Calculated properties

r2SCAN gives SnPd₄Si₃ (Pm, #6) a bulk modulus B of 142 GPa.
PET-OMAD-S (machine-learned potential) gives GeSi₇ (Amm2, #38) a bulk modulus B of 85 GPa.
r²SCAN+rVV10 gives GaSc₆Te₅ (C2/m, #12) a bulk modulus B of 67 GPa.
r2SCAN gives Mn₂ZrC₂ (P3̄m1, #164) a bulk modulus B of 229 GPa.
PBEsol gives Sn₃TiC₄ (P3m1, #156) a bulk modulus B of 144 GPa.
r2SCAN gives Au₃Tm₃Sb₄ (I4̄3d, #220) a bulk modulus B of 91 GPa.
LDA gives CaBa₂Sb₂ (P3̄m1, #164) a bulk modulus B of 32 GPa.
r2SCAN gives InZnIr₂Co₂Ti₂ (P4̄m2, #115) a bulk modulus B of 191 GPa.
r2SCAN predicts that Mn₃Sc₂Si (P6₃/mmc, #194) (spin polarization neglected) has a bulk modulus B of 169 GPa.
r2SCAN gives Cu₃AsS₄ (P4̄3m, #215) a bulk modulus B of 80 GPa.
GFN1-xTB (tight binding) predicts that SnSi₅ (R32, #155) has a bulk modulus B of 82 GPa.
r2SCAN gives indium disilicate (Fd3̄m, #227) a bulk modulus B of 263 GPa.
r²SCAN+U+rVV10 gives vivianite-type Co₃(PO₄)₂·8H₂O a bulk modulus B of 54 GPa.
r2SCAN predicts that GaNi₆Ta (P4/mmm, #123) has a bulk modulus B of 222 GPa.
PBEsol predicts that FeCd₄OSe₄ (I4̄, #82) has a bulk modulus B of 61 GPa.
r2SCAN gives Al₂B₅ (C2/m, #12) a bulk modulus B of 190 GPa.
r²SCAN+rVV10 predicts that Bi₂InNaCs₂ (Ibam, #72) has a bulk modulus B of 17 GPa.
r2SCAN gives orthorhombic neodymium cobaltite (Pnma, #62) a bulk modulus B of 200 GPa. In the lab, it shows a bulk modulus of 165 GPa (295 K, lattice parameters under high pressure).
r2SCAN predicts that Ru2Pt3 (R-3m) has a bulk modulus B of 289 GPa.
PET-OMat-S (machine-learned potential) gives ScLu₃C₃ (Cc, #9) a bulk modulus B of 99 GPa.
rev-vdW-DF2 gives VBaI₄ (P2/m, #10) a bulk modulus B of 14 GPa.
r2SCAN gives barium tetrafluorostannate (Amm2, #38) a bulk modulus B of 43 GPa.
HSE06 predicts that TaNbCN (P-3m1) has a bulk modulus B of 322 GPa.
r2SCAN gives Sm₂SiO₄Te (Pbcm, #57) a bulk modulus B of 120 GPa.
MACE-MPA-0 (machine-learned potential) gives Rh2FeAl (P4/mmm) a bulk modulus B of 218 GPa.
r²SCAN+rVV10 predicts that CdCu₂SiTe₂S₂ (C2, #5) has a bulk modulus B of 69 GPa.
r2SCAN gives PdSc₆P₂S₃ (C2/m, #12) a bulk modulus B of 100 GPa.
r²SCAN+U+rVV10 predicts that NiP₂F₁₂ (P1̄, #2) has a bulk modulus B of 32 GPa.
r²SCAN+U gives zircon gadolinium vanadate a bulk modulus B of 134 GPa. When it is measured, the bulk modulus is 114.6 GPa (powder, ultrasonic measurements).
PBE+D3 predicts that alpha-strontium phosphate (R3̄m, #166) has a bulk modulus B of 91 GPa. Experimentally, Sr3(PO4)2 (R-3m) has a bulk modulus of 89.5 GPa (powder, room-temperature synchrotron XRD in multianvil press to 20 GPa).
PET-OMAD-S (machine-learned potential) predicts that La4PdPSeS (P2/m) has a bulk modulus B of 75 GPa.
r2SCAN gives Cd₂AuAg (Fm3̄m, #225) a bulk modulus B of 99 GPa.